Computed values

[PBEsol+DMFT at 600 K with a fixed double counting] YMnFeSi2 (space group I-4m2), double counting: fixed, kelvin: 600: magnetic-ion character at the poorer band edge in DMFT, set to 0 if gapless or if a wide band determines the gap = 0.0 %
[r2SCAN+rVV10] MgCrO4·5H2O (space group #2): magnetic moment = 0.0 Bohr magnetons per atom
[r2SCAN+D4] As2O3 (space group #62): magnetic moment = 0.0 Bohr magnetons per atom
[r²SCAN] Mn2MgSb2 (space group #164): effective hole mass mh* along the direction of largest mass = 1.70 m_0, separation ΔE between the top valence band and the next lower band at the hole band edge = 0.12 eV, minimum interband spacing to the next-higher band over near-edge electron states = 0.13 eV, closest approach in energy of the top valence band to the next lower band around the VBM = 0.00 eV
[PBEsol+U+V (U and V by linear response)] CrKF3 (space group #140), element: Cr: highest PBEsol+U+V on-site magnetic moment = 3.09 μB
[PBEsol] Sc2GeSiO7 (space group #8) (remark: doubtful): reciprocal of the direction-averaged inverse hole effective mass = 2.916 m_0
[r²SCAN] Np2Li9N8 (space group #139): cell volume per atom = 12 Å3/atom
[PBE+D3(BJ)] ordered ZnS0.5Se0.5 (space group #156): calculated electronic band gap = 1.4 eV
[PBEsol] ZrSiC2 (space group P3m1): Voigt–Reuss–Hill shear modulus = 53.45 GPa, Young's modulus E in the Hill approximation = 144.7 GPa, elastic constant C11 = 272.9 GPa, elastic constant C12 = 96.76 GPa, elastic constant C13 = 132.4 GPa
[r²SCAN] In2Pt3S2 (space group #166): cell volume per atom = 19 Å3/atom
[HSE06@PBE] vacancy-ordered double perovskite SnRb2Cl6: calculated Eg (direct) = 3.872 eV [experiment: optical gap 4.42 eV (powder, diffuse reflectance)]
[PBEsol] tetragonal PtS, (001) plane strained biaxially by -0.75%: strain energy per atom = 1.023 meV per atom, average in-plane normal stress (+ tensile, − compressive) = -1.195 GPa
[r²SCAN] Nb3Ba2TlO10 (space group #123): magnetic moment = 0.0 Bohr magnetons per atom
[PBE] TaMoCN (space group #123): cell volume per atom = 11 Å3/atom
[PET-OMAD-S (machine-learned potential)] CaRu2P2 (space group I4/mmm) (remark: without LO-TO splitting): top zone-centre optical mode = 378 cm^-1
[PBE] PbLiF3 (space group #221): ΔEf = -2.5 eV atom⁻¹
[PBE] Ti2VIr3Ga3 (space group P63/mmc): calculated electronic band gap = 0.0 eV
[r²SCAN] CaC2-I: cell volume per atom = 16 Å3/atom [experiment: CaC2 (P-1): volume 16.32 Å³/atom (diffraction)]
[HSE06] InAsO4 (space group #82): calculated electronic band gap = 4.6 eV
[PBE] Ni5Te8 (space group #164), I on the Te site (I_Te) (3-fold site), doped with 12.5% iodine (remark: doubtful): mean distance between the dopant and its 3 nearest neighbours = 2.718 Å
[PBE+D3] brucite (MgH2O2), 2D sheet, 3-layer: cleaving energy = 0.9 J m⁻²
[r²SCAN] Ni2Y5Sb (space group #140): ρ = 5.81 g cm⁻³, cohesive energy (E_coh) = 4.61 eV atom⁻¹, electronic DOS g(EF) = 0.81 per eV per atom
[r2SCAN+U] PdNiF4 (space group #119): ΔEf = -1.8 eV atom⁻¹
[r2SCAN+rVV10] Be2CO3Br2 (space group #150): calculated direct gap Eg^dir = 2.64 eV